| crystal | method | zero point swelling [% of volume] | volume at 300 K [Å³/atom] | density at 300 K [g/cm³] | static bulk modulus [GPa] | bulk modulus at 0 K [GPa] | bulk modulus at 300 K [GPa] | experiment |
|---|---|---|---|---|---|---|---|---|
| vasilite (Pd16S7) | r2SCAN | 0.45 | 15.98 | 8.71 | 144 | 140 | 135 | volume 15.48 Å³/atom (diffraction) |